DFT results

When NaCo5S8 (space group C2/m) is calculated with HSE06 hybrid DFT, the calculated VBM–CBM gap is 1.1 eV.
When CaMgB14 (space group Imma) is calculated with HSE06 hybrid DFT, the calculated VBM–CBM gap is 1.8 eV.
When lead sesquioxide (Pb2O3) (space group P21/c) is calculated with PBE0, the calculated VBM–CBM gap is 2.8 eV.
We ran r2SCAN meta-GGA on Ho3CuGeS7 (space group P63) (remark: 4f levels left out) and found that its calculated VBM–CBM gap is 2.1 eV.
When BaAsPN4 (space group Cc) is calculated with HSE06 hybrid DFT, the calculated VBM–CBM gap is 3.8 eV.
We ran HISS on C12H8AgN5O3 (space group C2) and found that its calculated VBM–CBM gap is 3.8 eV.
We ran GW (G0W0@r2SCAN) on In3AlP4 (space group P-43m) and found that its calculated VBM–CBM gap is 2.1 eV. In experiments on In3AlP4 (alloy, P63mc), the band gap is 2.05 eV (nanostructure, 300 K, cathodoluminescence).
We ran HSE06 hybrid DFT on C11H19ClN2Pd (space group P-1) and found that its calculated VBM–CBM gap is 3.8 eV.
When Nd2AlO3N (space group I4mm) is calculated with HSE06 hybrid DFT (remark: 4f levels left out), the calculated VBM–CBM gap is 2.0 eV.
When hawleyite (cadmium sulfide) ([110]–[001] shear strain: +1.5%) is calculated with DD-RSH-CAM, the calculated VBM–CBM gap is 2.6 eV. In experiments on unstrained CdS (zincblende, F-43m), the band gap is 2.4 eV (300 K, direct).
When CsRbLiCdF6 (space group F-43m) is calculated with r2SCAN meta-GGA, the calculated VBM–CBM gap is 0.0 eV.
We ran HSE06 hybrid DFT on Y5BiS4 (space group C2/m) and found that its calculated VBM–CBM gap is 0.0 eV.
We ran G0W0 with spin-orbit coupling on CdZn3Se4 (space group P-43m) and found that its calculated VBM–CBM gap is 2.2 eV. As measured, CdZn3Se4 (alloy, F-43m) has a band gap of 2.46 eV (film, 15 K, photoluminescence).
We ran rev-vdW-DF2 on TlGaSeTe (space group P-6m2) (ε_biax = -4.5% in the (0001) plane, all other strains zero) and found that its calculated VBM–CBM gap is 0.0 eV.
When Zr3Se4 (space group P63/m) is calculated with HSE06 hybrid DFT, the calculated VBM–CBM gap is 0.0 eV.
We ran r2SCAN+rVV10 on TaP2NCl12 (space group C2/c) and found that its calculated VBM–CBM gap is 3.3 eV.